DFT results

Crystal	Space group	System	Method	Remark	Result	experimental value
Lu	P63/mmc	-	MACE-MPA-0 (machine-learned potential)	without LO-TO splitting	top zone-centre optical mode 71 cm-1	-
Co1 Fe1 Ga1 Ir1	F-43m	-	r2SCAN meta-GGA	-	maximum on-site magnetic moment 3.20 Bohr magnetons; magnetization 1.14 T; magnitude of the spin polarization at the Fermi level 88 %; min(E_non-FM) − E_FM 204 meV per magnetic atom	-
monoclinic HfO2	P21/c	(001) surface, 13.2 Å film	r2SCAN+SOC	-	calculated E_g 4.25 eV	bulk HfO2 (monoclinic, P21/c): band gap 5.7 eV
(001)-oriented tin carbide surface	Pnnm	film thickness 3.5 Å	DFT (PBE)	doubtful: it includes the strain energy of another functional's geometry	surface formation energy 0.40 J/m^2	-
orthorhombic NdNiO3	-	-	r2SCAN meta-GGA	4f moments left out	net magnetization 0.20 μB per atom	-
Al1 Rh1	R-3m	-	LAK	-	electronic DOS in a window of about ±0.4 eV centered on the Fermi energy 0.294 states/eV per atom	-
L12 Ag3In	-	-	r2SCAN+D3(BJ)	-	atomic volume 18.0 Å^3/atom	volume 17.79 Å³/atom (diffraction)
(114)-oriented Au4 Ge4 La3 surface	Immm	-	r2SCAN meta-GGA	on (114), nearest to Au and Ge	dissociative adsorption barrier of gas-phase H2 (r2SCAN) 0.01 eV; r2SCAN H2* dissociation barrier 0.16 eV; H2 dissociation TS energy (r2SCAN) 0.01 eV; E_FS(H2 dissociation, adjacent fragments, r²SCAN) -0.28 eV	-
Ba1 Ir2 P2	I4/mmm	-	r2SCAN meta-GGA	-	solar-weighted absorptance of a planar surface 56 %; plasmonic figure of merit −ε′/ε″ at 532 nm 0.00; optical reflectivity at a wavelength of 532 nm 36 %; daylight transmittance at a film thickness of 10 nm 40 %; polarised reflectance contrast ΔR at 532 nm 14 points; E_p,mid/E_p,max of the three principal plasma energies 1	-
Cs2AgAu	Fm-3m	-	r2SCAN+rVV10	-	mass per unit volume 6.13 g/cm^3; decomposition energy (negative if stable) 84 meV per atom; cohesive energy (E_coh) 2.21 eV atom⁻¹	-
Li1 Na1 Sb2 Sn2	P-3m1	-	r2SCAN meta-GGA	-	calculated E_g 0.00 eV	-
ordered Si0.5Sn0.5	P63mc	+1.5% (0001) biaxial strain	DFT (PBEsol)	-	E_strain 5.052 meV per atom; half-trace of the in-plane stress tensor (compression negative) 1.981 GPa	-